Simulation summary

Crystal & Symmetry & System & Functional & Remark & Result & lab value \\
\hline
V6GaP & Pm-3 & - & r2SCAN & - & reflectance trough wavelength 420 nm; reflectivity at the bottom of the spectral dip 57 % & - \\
FeNi2Rh & P4/mmm & (111) surface, ending in FeNi2Rh over FeNi2Rh & r2SCAN & - & WF 4.80 eV & - \\
Sc2MgAg6 & C2/m & - & r2SCAN & - & unscreened Drude ħω_p 4.01 eV; minimum unscreened plasma energy over polarizations 3.50 eV; lowest plasmon frequency 9.84 eV; Q$_{LSP}$ (−ε′/ε″) at 633 nm 0.13; solar absorptance α$_{s}$ (opaque) 42 %; fraction of daylight transmitted by a 10-nm-thick film 31 % & - \\
orthorhombic PtSc$_{6}$S$_{4}$ & Cmcm & - & r2SCAN & - & imaginary part of the dielectric constant due to interband transitions at 3 eV 4.7; imaginary part of the dielectric constant due to interband transitions at 5 eV 6.1 & - \\
monoclinic Rh(Se$_{2}$O$_{5}$)(SeO$_{4}$) & Cc & - & r2SCAN & - & elastic constant C$_{46}$ 5.0 GPa & - \\
α-Bi2O3 & P21/c & interstitial O & DD-RSH-CAM & - & E(2+/0) - E$_{VBM}$ 1.05 eV; E$_{CBM}$ - E(2+/0) 2.84 eV; E(0/2-) - E$_{VBM}$ 1.80 eV; E$_{CBM}$ - E(0/2-) 2.09 eV & - \\
orthorhombic Al$_{3}$Te$_{3}$I & Pnma & - & r²SCAN+rVV10 & - & √⟨u²⟩ per Cartesian component for Al at 298 K 0.132 angstrom; √⟨u²⟩ per Cartesian component for Te at 298 K 0.128 angstrom; √⟨u²⟩ per Cartesian component for I at 298 K 0.158 angstrom & - \\
monoclinic Na$_{2}$LaBiS$_{4}$ & P2/m & - & r²SCAN+rVV10 & - & CBM effective mass 0.44 m_0 & - \\
monoclinic SrTiGeO$_{5}$ & P2$_{1}$/c & - & r2SCAN & - & bulk elastic modulus 115 GPa & - \\
monoclinic Gd$_{4}$Ga$_{2}$O$_{9}$ & P2$_{1}$/c & for T = 600 K & r2SCAN & - & phonon thermal conductivity (κ$_{ph}$) 1.5 W/m-K; lattice contribution to thermal conductivity in the isotopically pure limit 1.5 W/m-K; phonon thermal conductivity κ$_{ph}$ in grains of size 100 nm 1.3 W/m-K; lattice heat diffusivity 0.57 mm²/s; constant-volume volumetric heat capacity ρc_v 2.68 MJ/(m³ K); anharmonic linewidth/frequency (heat-capacity-weighted, %) 7.2 & - \\
triclinic K$_{3}$Fe$_{2}$Cl$_{8}$ & P$\bar{1}$ & - & r²SCAN+U+rVV10 & - & mean atomic volume 28.0 Å3/atom & - \\
monoclinic Sr$_{3}$Pd$_{2}$As$_{4}$ & C2/m & - & r2SCAN & - & CIELAB lightness L* 70; a* value -2; b* value 3; chroma in the CIE L*a*b* colour space 3 & - \\
Lu (10$\bar{1}$0) on a BaAu$_{2}$O$_{4}$ (100) substrate & - & - & r²SCAN+rVV10 & - & minimum distance across the interface d$_{min}$ 2.04 angstrom; interfacial dipole energy -1.70 eV & - \\
cubic K$_{3}$U$_{4}$O$_{12}$ & Im$\bar{3}$m & - & r²SCAN+rVV10 & the magnetic order is undecided & largest atomic magnetic moment 0.70 μB; spontaneous magnetization 0.00 T; FM stabilisation energy against the most favourable competing order -8 meV per magnetic atom & - \\
MnGaB & Cmcm & double counting: fixed, bands: pbesol, kelvin: 600 & PBEsol+DMFT at 600 K with a fixed double counting, paramagnetic & - & DMFT spectral gap in the paramagnetic state 0.0 eV; DMFT mass enhancement 1/Z 4.00; Sommerfeld constant per formula unit calculated within DMFT 39.3 mJ/(mol K²); maximum single-axis long-lived local moment of the paramagnetic phase from DMFT 1.50 μB; largest equal-time local moment ⟨m_z²⟩^(1/2) from dynamical mean-field theory (DMFT) 2.45 μB & - \\
wolframite-type MgMoO4 & P2/c & neutral Mg vacancy, Mg-rich & r2SCAN & - & ΔM$_{tot}$ 0.0 μB & - \\
triclinic C$_{3}$H$_{10}$Cl$_{5}$Hg$_{2}$N & P$\bar{1}$ & - & r²SCAN+rVV10 & - & mean atomic volume 14.5 Å3/atom & - \\
non-crystalline Al–Zr–O–N (28.2 at.% Al, 11 at.% Zr, 54.2 at.% O and 6.7 at.% N) & - & - & r2SCAN & a learned potential made the glass & DC dielectric constant 13.374 & - \\
tetragonal Fe$_{7}$Pt$_{2}$Pd$_{5}$ & P4/mmm & - & PBEsol & - & formation energy from the elements -0.08 eV atom⁻¹ & - \\
galena (PbS) & Fm-3m & - & PET-OMAD-S (machine-learned potential) & - & mean atomic volume 25.7 Å3/atom & volume 25.86 Å³/atom (120 K, diffraction) \\
rhombohedral CdBi$_{4}$Sb$_{4}$Se & R3m & with the lattice vectors of CdIn$_{4}$Sb$_{4}$Se & HSE06 & - & calculated VBM–CBM gap 0.00 eV & - \\
monoclinic HfO2 & P21/c & N on O's site next to interstitial F & HSE06 & N_O–F_i(+2) can rearrange into a lower defect; the host may rearrange around N_O–F_i(+2); N_O–F_i(0) can rearrange into a lower defect; N_O–F_i can rearrange into a lower defect & E(2+/0) - E$_{VBM}$ 1.85 eV; E$_{CBM}$ - E(2+/0) 3.84 eV & - \\
tetragonal Ba$_{2}$La$_{4}$As$_{3}$N$_{2}$ & I4/mmm & - & r²SCAN+SOC & - & density of states within about 0.4 eV of the Fermi energy 0.253 states/eV per atom & - \\
ScNiSn & Pnma & - & r2SCAN & - & CIELAB lightness L* 74; a* value -1; b* value 2; chroma in the CIE L*a*b* colour space 2 & - \\
hexagonal Pt$_{2}$Sn$_{3}$ & P6$_{3}$/mmc & - & r2SCAN & - & (1/ρ)(dρ/dT) at 300 K 0.34 % per K; volume resistivity at 77 K 3.2 μΩ-cm; electrical resistivity ρ at 300 K of a 8 nm wire oriented along the most favourable of the three axes 26 μΩ-cm; current-weighted MFP at 300 K 11 nm; Drude scattering time τ at 300 K 10 fs; electronic thermal conductivity from the Wiedemann–Franz law at 300 K 49 W/m-K & - \\
triclinic PtC$_{6}$N$_{4}$H$_{12}$Cl$_{2}$ & P$\bar{1}$ & - & r²SCAN+rVV10 & - & B/G ratio 2.05; P-wave velocity V$_{P}$ 2.91 km s⁻¹; v$_{t}$ 1.58 km s⁻¹; average sound velocity 1.77 km s⁻¹; Debye temperature (Θ$_{D}$) 239 K; minimum lattice thermal conductivity 0.70 W/m-K & - \\
tetragonal NiPtCu$_{8}$ & P4/m & (001) plane strained biaxially by +0.8% & r2SCAN & - & lattice strain perpendicular to the (001) planes -1.174 % & - \\
monoclinic MgSiAsP & Cc & Gd$_{\mathrm{Mg}}$ center & HSE06 & 4f levels left out & E(+/0) - E$_{VBM}$ 1.82 eV; E$_{CBM}$ - E(+/0) 0.04 eV & - \\
inverse spinel magnesium gallium oxide & Imma & Ce$_{\mathrm{Mg}}$ center & r²SCAN with HSE06 band edges & further charges may be stable & E(2+/+) - E$_{VBM}$ 3.32 eV; E$_{CBM}$ - E(2+/+) 1.23 eV & - \\
trigonal NiSbAsO$_{6}$ & P$\bar{3}$1c & - & r²SCAN+U & - & CBM effective mass 0.32 m_0 & - \\
monoclinic Li$_{4}$PdIrO$_{6}$ & C2 & - & r2SCAN & - & formation energy from the elements -1.49 eV atom⁻¹ & - \\
orthorhombic CaSn$_{5}$ & Cmmm & - & r2SCAN & - & 3d-projected local density of states at the Fermi level per eV per calcium atom 0.35; 5s-projected local density of states at the Fermi level per eV per tin atom 0.059; 5p-projected local density of states at the Fermi level per eV per tin atom 0.41 & - \\